Simulation summary

Y2AlSi2 [Immm]; PBEsol, at 300 K with vibrations; PBEsol volume at 300 K including vibrational effects: 20.07 Å^3/atom; vs lab value: volume = 20.17 Å³/atom (diffraction)
K3IO [Pm-3m]; PBEsol; electron effective mass: 0.31 m₀
Ga3AlP4 [P-4m2], on the lattice of Ga3AlAs4; PBEsol; average nearest-neighbor distance: 2.453 Å; average distance from the P site to its 4 nearest neighbors: 2.454 Å
PbS [#87]; r2SCAN; formation energy: -0.63 eV atom⁻¹; vs lab value: PbS (Fm-3m): formation enthalpy = -100 kJ/mol (298 K)
PbGeF8 [#141]; r2SCAN; total magnetic moment per atom: 0.00 μB/atom
SrHfS2 [#194]; r²SCAN+rVV10; formation energy: -1.88 eV atom⁻¹
MgRh4Al3 [Im-3m]; PBEsol; total magnetic moment per atom: 0.00 μB/atom
CsRhMo2Te6 [#2]; r²SCAN+rVV10; theoretical density: 5.94 g cm⁻³; decomposition energy ΔE_d (compound minus competing phases): 45 meV per atom; cohesive energy: 3.85 eV atom⁻¹; DOS at the Fermi level: 0.11 per eV per atom
NaLi4I5 [#36]; r²SCAN+rVV10; theoretical density: 3.36 g cm⁻³; decomposition energy ΔE_d (compound minus competing phases): 25 meV per atom; cohesive energy: 2.85 eV atom⁻¹
trirutile-type LiMgFeF6 [#102]; r²SCAN+U; theoretical density: 3.44 g cm⁻³; decomposition energy ΔE_d (compound minus competing phases): -11 meV per atom
Rh2In2Sb [#164]; r2SCAN; theoretical density: 9.57 g cm⁻³; decomposition energy ΔE_d (compound minus competing phases): 59 meV per atom; cohesive energy: 4.07 eV atom⁻¹; DOS at the Fermi level: 0.27 per eV per atom
K2CoH6 [#139]; r2SCAN (remark: the magnetic order is undecided); highest magnetic moment on any atom: 0.87 μB; saturation magnetic polarisation J_s: 0.00 T; energy of the lowest non-ferromagnetic order relative to the ferromagnetic state: 0.0 meV per magnetic atom